Calculated properties

Compound & Space group & Case & Method & Remark & Net moment [μB/atom] & measured \\
\hline
Ag$_2$F$_3$ & R$\bar{3}$c, no. 167 & - & DFT-r2SCAN & - & 0.20 & - \\
Fe2PdI8 & C2/m, no. 12 & - & r²SCAN+U+rVV10 & - & 0.00 & - \\
NaSr2UF8 & I4/mmm & - & r²SCAN+U & - & 0.25 & - \\
Sr$_2$Fe$_3$O$_3$S$_2$ & Pbam, no. 55 & - & GAM & - & 1.18 & - \\
In$_5$Ge$_3$ & I4/mmm, no. 139 & - & DFT-r2SCAN & - & 0.00 & - \\
BaPa$_2$F$_{11}$ & Ibam, no. 72 & - & DFT-r2SCAN & - & 0.07 & - \\
La2Pd2O5 & P42/m & - & DFT-r2SCAN & - & 0.00 & - \\
Ti$_4$Ge$_2$N$_7$ & R$\bar{3}$m, no. 166 & - & r²SCAN+rVV10 & - & 0.00 & - \\
Pd2VTe3 & P21/m & - & r²SCAN+rVV10 & - & 0.00 & - \\
TiTaTc$_2$ & Fm$\bar{3}$m, no. 225 & - & DFT-r2SCAN & - & 0.00 & - \\
Ga$_4$O$_3$ & C2/c, no. 15 & - & DFT-r2SCAN & - & 0.00 & - \\
FeRh$_6$Zn & P4/mmm, no. 123 & - & DFT-r2SCAN & - & 0.00 & - \\
CoCl2·2H2O & C2/m & - & r²SCAN+U+rVV10 & - & 0.00 & saturation moment per atom = 0.3333 μB (in a saturating field, 4 K, magnetization) \\
TlPu(AsO$_4$)$_2$ & C2/m, no. 12 & - & r²SCAN+U & - & 0.25 & - \\
Pb$_2$CrO$_4$ & I4/mmm, no. 139 & - & PBEsol+SOC & - & 0.28 & - \\
VIrGa & Cmcm, no. 63 & - & DFT-r2SCAN & - & 0.00 & - \\
SrCa$_2$MgRh & P4/mmm, no. 123 & - & DFT-r2SCAN & - & 0.13 & - \\
(10$\bar{1}$0) Pd$_5$Ni surface & R32, no. 155 & film thickness 6.7 Å & DFT-PBEsol & - & 0.45 & - \\
TiHg & P4/mmm, no. 123 & - & DFT-r2SCAN & - & 0.00 & - \\
Ba2CuTeO6 & C2/m, no. 12 & - & PBE0 & in its own antiferromagnetic order & 0.00 & - \\
Yb(OH)$_2$Cl & P2$_1$/m, no. 11 & - & r²SCAN+rVV10 & - & 0.00 & - \\
MnTi5Te10 & P-1 & - & r²SCAN+rVV10 & - & 0.17 & - \\
Zr3CoAu & C2/m & - & DFT-r2SCAN & - & 0.00 & - \\
LiBaHgGaPo4 & I-4 & - & HSE06+D3 & - & 0.00 & - \\